According to DFT-r2SCAN, monoclinic HfY5As6 (space group C2/m) has a nearest neighbours (Hf–As) of 2.77 Å and a nearest neighbours (Y–As) of 2.87 Å.

According to r2SCAN+rVV10, monoclinic MnPb5S6 (space group C2/m) has an electron mass (at 13° from the normal to the bc plane) of 0.21 m_e, an electron mass (at 13° from c) of 0.25 m_e and an electron mass (along b) of 0.31 m_e.

At the optB86b-vdW level, hexagonal V2W3C5 (space group P-6m2) shows a density of states within about 0.2 eV of the Fermi level of 0.548 states/eV per atom.

According to DFT-HSE06, rhombohedral As2Te2S (space group R-3m) has a computed band gap of 0.9 eV.

According to r2SCAN+rVV10, a-SiMgOx (Si:Mg = 69:31) (remark: a learned potential made the glass) has a density of 2.52 g/cm³.

According to DFT-r2SCAN, cubic NpLi3N3 (space group Pm-3m) has a nearest neighbours (Li–N) of 2.16 Å and a nearest neighbours (Np–N) of 2.16 Å.

According to r2SCAN+U, orthorhombic WAlO4 (space group Cmmm) has a rms displacement along one axis at 298 K (Al) of 0.061 Å, a rms displacement along one axis at 298 K (W) of 0.055 Å and a rms displacement along one axis at 298 K (O) of 0.067 Å.

According to DFT-r2SCAN, monoclinic RhSbP (space group P21/c) has a rms displacement along one axis at 0 K (Rh) of 0.031 Å, a rms displacement along one axis at 0 K (Sb) of 0.032 Å and a rms displacement along one axis at 0 K (P) of 0.044 Å.

According to DFT-r2SCAN, Rb3Sr2PaTe6 (space group C2/m) has a r2SCAN gap without the coupling of 1.50 eV.

At the MACE-MPA-0 (a learned potential that was trained on PBE), at its own relaxed structure and not DFT's level, rhombohedral Ni3S2 shows an energy of formation of -0.4 eV per atom. In the lab, it shows a formation enthalpy of -203 kJ/mol (trigonal, 298 K).

At the r2SCAN+rVV10 level, orthorhombic CdLiNaBr4 (space group Imma) shows an electrons per atom (filled shells, Cd 4d) of 10, a band centre from the valence band top (filled shells, Cd 4d) of -6.91 eV, an electrons per atom (filled shells, Br 4p) of 5.7 and a band centre from the valence band top (filled shells, Br 4p) of -1.16 eV.

At the DFT-r2SCAN level, orthorhombic Ag3Pd13 (space group Amm2) shows a plasma frequency of 4.39 eV, a rms Fermi velocity of 3.07 ×10⁵ m/s, a resistivity times mean free path of 10.6 ×10⁻¹⁶ Ω m², a lowest plasma frequency of 4.09 eV, a highest plasma frequency of 4.65 eV and a resistivity times mean free path along best axis of 9.80 ×10⁻¹⁶ Ω m².

According to r2SCAN+U, Ni3(PO4)2 (space group P-1) has a volume of 11 Å³ per atom. In the lab, Ni3(PO4)2 (P21/c) shows a volume of 10.65 Å³/atom (diffraction).

At the TM level, rhombohedral AlCr3FeMgO8 (space group R3m) (remark: not the ground state) shows a density of states within about 0.4 eV of the Fermi level of 0.197 states/eV per atom, a spin polarisation near the Fermi level of -98.60 % and a largest spin moment on one atom of 3.548 μB.

According to r2SCAN + SOC, orthorhombic Bi3Sr2 (space group Pnna) (remark: The undoped crystal's own electrons and holes change the coefficient by 10 μV/K or more up to 10²¹ per cm³ at 300 K, up to 10²¹ at 600 K and up to 10²¹ at 900 K, and the second set's often at heavier doping and lower temperature too. Those values, of which some even have their sign reversed, hang on the overlap, and on giving electrons and holes the same relaxation time. r2SCAN can close a real gap. HSE06 gives these bands no gap) has a undoped conductivity over relaxation time (a, 300 K) of 24 ×10¹⁸ per Ω m s, a undoped conductivity over relaxation time (a, 600 K) of 24 ×10¹⁸ per Ω m s, a undoped conductivity over relaxation time (a, 900 K) of 24 ×10¹⁸ per Ω m s, a undoped conductivity over relaxation time (b, 300 K) of 170 ×10¹⁸ per Ω m s, a undoped conductivity over relaxation time (b, 600 K) of 170 ×10¹⁸ per Ω m s and a undoped conductivity over relaxation time (b, 900 K) of 170 ×10¹⁸ per Ω m s.

At the DFT-r2SCAN level, orthorhombic ZnRh4Mn3 (space group Pmmm) shows a bulk modulus of 182 GPa.

According to DFT-r2SCAN, IrO3 (space group P6322) has an elastic constant (C11) of 306 GPa, an elastic constant (C12) of 117 GPa, an elastic constant (C13) of 150 GPa, an elastic constant (C33) of 314 GPa and an elastic constant (C44) of 187 GPa.

According to r2SCAN+rVV10, tetragonal IrBaSi (001) (space group P4/nmm) (Ba-terminated, with Si beneath) has an outer atoms move out from slab middle (Ba) of -0.08 Å.

According to DFT-r2SCAN, monoclinic Bi6TiO16P2 (space group C2) has a shear modulus of 38.4 GPa, a Young's modulus of 95.1 GPa, a Poisson ratio of 0.24, a density of 7.79 g/cm³, a hydrostatic bulk modulus of 58.3 GPa and a universal anisotropy index of 0.54.

At the r2SCAN+rVV10 with HSE06 band edges level, interstitial Er in Cs2NaErCl6 (space group Fm-3m) (remark: 4f levels left out) shows a transition level above valence band (0/-1) of 6.18 eV and a transition level below conduction band (0/-1) of 0.54 eV.

According to DFT-PBEsol, a (10-10) film of Sn2Ir2Mg (thickness ≈ 12 Å, indices referred to the ordered cell, Pt substituted for the outermost Ir) has a computed band gap of 0.0 eV.

At the r2SCAN+rVV10 level, PtSe2(0001) grown on TiAl(101) shows a work of separation of 1.46 J/m², a shortest distance across of 2.47 Å and a contact potential of 0.544 eV.

According to DFT-r2SCAN, tetragonal Sn4GaIn5 (space group P4/mmm) has a width of hyperbolic range of 0.00 eV and a mean interband ε2 from 800 to 2500 nm of 57.

According to r2SCAN shifted to the HSE06 gap, monoclinic ScCa2F7 (space group P21/c) has an onset of direct absorption at 1 per μm of 9.09 eV, a computed onset above band gap of 0.04 eV, an onset of direct absorption at 10 per μm of 9.50 eV, a direct absorption at 589 nm of 0.00 per μm and an efficiency of an ideal solar cell 0.5 μm thick by direct absorption of 0.0 %.

According to r2SCAN+rVV10 with HSE06 band edges, tetragonal BiAl2Sb (space group I-42d) has a p type limit above valence band of -0.43 eV and a n type limit below conduction band of -0.06 eV.

At the DFT-r2SCAN level, hexagonal Ag2Hf (space group P6/mmm) (lattice fixed to that of HfCu2) shows a resistivity times mean free path, ρλ (in the basal plane) of 13.32 10⁻¹⁶ Ω m² and a resistivity times mean free path, ρλ (along c) of 7.997 10⁻¹⁶ Ω m².

According to DFT-r2SCAN, Ca2AlRhO5 (space group Cmc21) has a strongest Raman line of 651 cm-1, a strongest Raman line percent of area of 28, a strongest Raman line efficiency of 380 ×10⁻⁹ per cm per sr, a total Raman efficiency of 1400 ×10⁻⁹ per cm per sr and a mean electronic permittivity of 4.70.

According to r2SCAN with HSE06's shift, a-As–Te–Se (39 at.% As, 13 at.% Te and 48 at.% Se) (remark: a learned potential made the glass; this method failed a lab check: Tauc gap, between like materials) has a computed Tauc gap of 1.250 eV.

At the revTPSS level, AlNb2C MAX phase (space group P63/mmc) shows a volume of 14 Å³ per atom.

At the DFT-r2SCAN level, orthorhombic MoWZr (101) (space group Imma) (W2Mo-terminated, with Zr beneath) shows a work function of 4.8 eV.

At the DFT-r2SCAN level, tetragonal Mn3Ge5 (space group P-4n2) shows a states at the Fermi level per eV per atom of its element (Mn 3d) of 0.99, a states at the Fermi level per eV per atom of its element (Ge 4s) of 0.029 and a states at the Fermi level per eV per atom of its element (Ge 4p) of 0.23.

At the DFT-r2SCAN level, monoclinic V2MnSe4 (space group C2/m) shows a bulk modulus of 65 GPa.